Calculated properties

## TmLuO2(O2) in No. 11
HSE06 results
remark: 4f levels left out
calculated smallest direct band-gap energy Eg,dir: 5.96 eV

## bismuth hafnium tantalum oxide (BiHfTaO6) in No. 33
HSE06 results
calculated smallest direct band-gap energy Eg,dir: 5.03 eV
density: 9.22 g/cm3
signed distance to the hull of all other phases (positive above): 32 meV/atom

## thallium cerium fluoride (Tl3CeF7) in No. 8
HSE06 results
calculated smallest direct band-gap energy Eg,dir: 2.94 eV
calculated fundamental gap including spin–orbit effects: 2.79 eV
calculated spin-orbit-corrected direct band-gap energy: 2.80 eV

## silver zinc fluoride (AgZn2F6) in No. 12
HSE06 results
calculated smallest direct band-gap energy Eg,dir: 2.29 eV

## barium antimonide (BaSb8) in No. 2
HSE06 results
calculated smallest direct band-gap energy Eg,dir: 0.85 eV

## C5H15NO6P2 in P-1
HSE06 results
calculated smallest direct band-gap energy Eg,dir: 8.04 eV
calculated fundamental gap including spin–orbit effects: 7.97 eV

## ordered Ga0.75Al0.25N in No. 121
HSE06 results
calculated smallest direct band-gap energy Eg,dir: 3.62 eV
calculated fundamental gap including spin–orbit effects: 3.61 eV
expt.: Ga0.75Al0.25N (alloy, amorphous): optical gap 4.1 eV (film, from transmission cutoff near 300 nm, UV-visible transmission); Ga0.75Al0.25N (alloy, P63mc): band gap 3.95 eV (film, 106 nm, 300 K, spectroscopic ellipsometry)

## calcium aluminum bromide (CaAl2Br8) in No. 12
HSE06 results
calculated smallest direct band-gap energy Eg,dir: 5.23 eV
calculated fundamental gap including spin–orbit effects: 5.16 eV

## Rb2CuAsCl6 in No. 225
r2SCAN+rVV10 results
calculated smallest direct band-gap energy Eg,dir: 1.78 eV

## C15H11AsOS2 in No. 9
r2SCAN+rVV10 results
calculated smallest direct band-gap energy Eg,dir: 2.69 eV

## silver iridium fluoride (Ag3IrF6) in No. 14
r2SCAN results
calculated smallest direct band-gap energy Eg,dir: 0.56 eV
calculated fundamental gap including spin–orbit effects: 0.26 eV

## cesium silver mercury chloride (Cs2AgHgCl6) in No. 139
HSE06 results
calculated smallest direct band-gap energy Eg,dir: 1.00 eV
calculated fundamental gap including spin–orbit effects: 0.87 eV

## C14H32B2CoO18 in No. 2
HSE06 results
calculated smallest direct band-gap energy Eg,dir: 3.93 eV

## Be2PN3 in No. 36
HSE06 results
calculated smallest direct band-gap energy Eg,dir: 6.48 eV
calculated fundamental gap including spin–orbit effects: 6.33 eV

## strontium hafnium sulfide (Sr2HfS4) in No. 55
HSE06 results
calculated smallest direct band-gap energy Eg,dir: 2.40 eV
calculated fundamental gap including spin–orbit effects: 2.39 eV

## thallium copper manganese telluride (TlCuMnTe2) in No. 119
HSE06 results
calculated smallest direct band-gap energy Eg,dir: 1.26 eV

## K2SrCeSe4 in P2/m
HSE06 results
calculated smallest direct band-gap energy Eg,dir: 1.93 eV
calculated fundamental gap including spin–orbit effects: 1.58 eV
calculated spin-orbit-corrected direct band-gap energy: 1.74 eV

## NiTeS in No. 31
r2SCAN results
calculated smallest direct band-gap energy Eg,dir: 0.34 eV
calculated fundamental gap including spin–orbit effects: 0.10 eV

## C21H12F3NO3 in P-1
r2SCAN+rVV10 results
calculated smallest direct band-gap energy Eg,dir: 1.58 eV

## CsPbTeF in No. 187
HSE06 results
calculated smallest direct band-gap energy Eg,dir: 1.80 eV

## Cd3MnTe4 in I-42m
HSE06 results
calculated smallest direct band-gap energy Eg,dir: 1.89 eV
calculated fundamental gap including spin–orbit effects: 1.72 eV

## sodium manganese fluoride (Na3MnF7) in No. 8
HSE06 results
calculated smallest direct band-gap energy Eg,dir: 3.50 eV

## MgSc2V2O8 in C2
HSE06 results
calculated smallest direct band-gap energy Eg,dir: 2.91 eV

## titanium vanadium telluride (Ti2VTe4) in No. 8
HSE06 results
calculated smallest direct band-gap energy Eg,dir: 0.62 eV

## francium yttrium fluoride (Fr3YF7) in No. 8
HSE06 results
calculated smallest direct band-gap energy Eg,dir: 2.89 eV
calculated fundamental gap including spin–orbit effects: 2.82 eV

## FrGaH4 in P42/nmc
HSE06 results
calculated smallest direct band-gap energy Eg,dir: 5.75 eV
calculated fundamental gap including spin–orbit effects: 5.70 eV
calculated spin-orbit-corrected direct band-gap energy: 5.72 eV

## Ag2RuO2F4 in No. 12
HSE06 results
calculated smallest direct band-gap energy Eg,dir: 2.07 eV
calculated fundamental gap including spin–orbit effects: 1.96 eV

## C17H15N2O3P in No. 2
HSE06 results
calculated smallest direct band-gap energy Eg,dir: 4.33 eV
calculated fundamental gap including spin–orbit effects: 4.33 eV

## BaEu2Si3O10 in P21/m
HSE06 results
calculated smallest direct band-gap energy Eg,dir: 3.38 eV

## AsTe in No. 5
HSE06 results
calculated smallest direct band-gap energy Eg,dir: 1.41 eV
calculated fundamental gap including spin–orbit effects: 1.08 eV
calculated spin-orbit-corrected direct band-gap energy: 1.26 eV

## manganese sulfide (Mn3S4) in No. 2
HSE06 results
calculated smallest direct band-gap energy Eg,dir: 1.21 eV

## Pb2AuI7 in P-1
r2SCAN+rVV10 results
calculated smallest direct band-gap energy Eg,dir: 1.09 eV
calculated fundamental gap including spin–orbit effects: 0.87 eV